Boltzmann equation in PET-MAD, on a structure that the potential relaxed and DFT didn't run on Mg4CdZnAs4 [I41cd, #110], temperature: 300 finished: fractional contribution of the wave-like channel to κ_ph at T = 300 K from the BTE using a machine-learning potential (MLP) = 35.39 %, fractional four-phonon scattering rate Γ_4/Γ_tot of heat-carrying phonons at 300 K from the Boltzmann transport equation (BTE) using an ML interatomic potential = 6.1 %, Λ_50 at 300 K (phonon BTE, MLIP) = 39.2 nm, κ_lat (a axis, 300 K, MLIP-BTE) = 0.90 W/m-K, κ_lat along the b axis at 300 K from the phonon Boltzmann equation with a machine-learned potential = 0.90 W/m-K, c-axis κ_lat at 300 K from Boltzmann transport with a machine-learned force field = 0.76 W/m-K
Boltzmann equation in PET-MAD, on a structure that the potential relaxed and DFT didn't run on calcium titanate (CaTiO3) [R-3, #148], temperature: 300 finished: fractional contribution of the wave-like channel to κ_ph at T = 300 K from the BTE using a machine-learning potential (MLP) = 8.83 %, fractional four-phonon scattering rate Γ_4/Γ_tot of heat-carrying phonons at 300 K from the Boltzmann transport equation (BTE) using an ML interatomic potential = 5.1 %, Λ_50 at 300 K (phonon BTE, MLIP) = 38.7 nm, κ_lat (a axis, 300 K, MLIP-BTE) = 8.24 W/m-K, κ_lat along the b axis at 300 K from the phonon Boltzmann equation with a machine-learned potential = 8.24 W/m-K, c-axis κ_lat at 300 K from Boltzmann transport with a machine-learned force field = 7.00 W/m-K [experimental value: CaTiO3 (Pnma): thermal conductivity 4.7 W/(m K) (ceramic, 298 K, 2.2% porosity), thermal conductivity 4.06 W/(m K) (polycrystal, 95.2% dense, 320 K, less the electrons' part, laser flash)]
Boltzmann equation in PET-MAD, on a structure that the potential relaxed and DFT didn't run on Li6BeCl8 [P-42m, #111], temperature: 300 finished: fractional contribution of the wave-like channel to κ_ph at T = 300 K from the BTE using a machine-learning potential (MLP) = 10.00 %, fractional four-phonon scattering rate Γ_4/Γ_tot of heat-carrying phonons at 300 K from the Boltzmann transport equation (BTE) using an ML interatomic potential = 16.0 %, Λ_50 at 300 K (phonon BTE, MLIP) = 16.3 nm, κ_lat (a axis, 300 K, MLIP-BTE) = 2.42 W/m-K, κ_lat along the b axis at 300 K from the phonon Boltzmann equation with a machine-learned potential = 2.42 W/m-K, c-axis κ_lat at 300 K from Boltzmann transport with a machine-learned force field = 2.79 W/m-K